Computed values

Bi<sub>2</sub>MnRhO<sub>8</sub> in #65 by r2SCAN → ρ × λ (worst axis) 66.9 ×10⁻¹⁶ Ω m²
Cs<sub>2</sub>NpBr<sub>6</sub> in #225 by r2SCAN+rVV10 → net magnetic moment μ 0.00 Bohr magnetons per atom
(10-14) CaTiMo(PO<sub>4</sub>)<sub>3</sub> surface in #161 by r2SCAN+U (remark: may be polar) → γ<sub>surf</sub> 0.80 J/m^2
Hf3GaC2 in P63/mmc by r2SCAN → modulus of rigidity 130 GPa, tensile modulus 311 GPa
caesium tribromide (CsBr<sub>3</sub>) in #62 by r2SCAN+rVV10 → Pugh's ratio B/G 3.12, longitudinal speed of sound 2.07 km/s, shear-wave speed c<sub>s</sub> 0.98 km/s, mean sound velocity v<sub>m</sub> 1.10 km/s, Debye characteristic temperature 98 K, minimum lattice thermal conductivity κ<sub>min</sub> 0.20 W/(m K)
MgAg<sub>8</sub>Ga<sub>6</sub> in #148 by r2SCAN → number of 4d electrons per silver atom in filled states 9.8, Ag 4d-band center vs. E<sub>F</sub> (occupied states) -5.22 eV, number of 4s electrons per gallium atom in filled states 1.3, Ga 4s-band center vs. E<sub>F</sub> (occupied states) -6.03 eV, number of 4p electrons per gallium atom in filled states 2.3, Ga 4p-band center vs. E<sub>F</sub> (occupied states) -3.55 eV
Ag<sub>3</sub>IO<sub>6</sub> in #12 by r2SCAN → effective mass of holes in the b direction 1.6 m_0, effective mass of holes in a direction inclined at 21° to [101] 2.3 m_0, effective mass of holes in a direction inclined at 21° to [10−1] 6.2 m_0
Sc<sub>2</sub>Ni<sub>15</sub>Cu<sub>2</sub> in #166 by r2SCAN → number of 3d electrons per scandium atom in filled states 1.8, Sc 3d-band center vs. E<sub>F</sub> (occupied states) -2.54 eV, number of 3d electrons per nickel atom in filled states 8.8, Ni 3d-band center vs. E<sub>F</sub> (occupied states) -2.10 eV, number of 3d electrons per copper atom in filled states 9.8, Cu 3d-band center vs. E<sub>F</sub> (occupied states) -2.98 eV
magnesium ditantalate (MgTa<sub>2</sub>O<sub>6</sub>) in #60, gap: HSE06, wavelength: 800, thickness: 500 by an independent-particle absorption spectrum (r2SCAN, shifted to HSE06's gap) → theoretical absorption onset offset E<sub>onset</sub> − E<sub>g</sub> 0.16 eV, refractive index at 800 nm 2.05, birefringence value (Δn) at λ = 800 nm 0.070; vs lab value: MgTa2O6 (P42/mnm): refractive index 2.18 (along c, direct focusing in a polarizing microscope)
Rb<sub>2</sub>ZrW<sub>3</sub>O<sub>12</sub> in #166 by r2SCAN → electric field gradient V<sub>zz</sub> at Rb -0.132 ×10²¹ V/m², η<sub>Q</sub>(Rb) 0.00, abs(C<sub>Q</sub>) for Rb 0.426 MHz, highest pure quadrupole resonance frequency of rubidium 0.213 MHz, electric field gradient V<sub>zz</sub> at Zr -1.43 ×10²¹ V/m², η<sub>Q</sub>(Zr) 0.00
inyoite (CaB<sub>3</sub>O<sub>3</sub>(OH)<sub>5</sub>·4H<sub>2</sub>O) by AM05 (remark: it relaxed far from the starting structure) → isotropic shear modulus 19.6 GPa, isotropic Young's modulus 48.5 GPa, isotropic Poisson's ratio 0.234, elastic tensor component C<sub>11</sub> 67.7 GPa, elastic tensor component C<sub>12</sub> 15.7 GPa, elastic tensor component C<sub>13</sub> 16.2 GPa
FeRh2Co in I-4m2, (100) surface, 5.5 Å film by PBEsol → average DOS within approximately ±0.2 eV of the Fermi level 1.587 states/eV per atom, spin polarization P close to the Fermi level -17.37 %, largest single-site spin moment (m<sub>max</sub>) 3.067 μ_B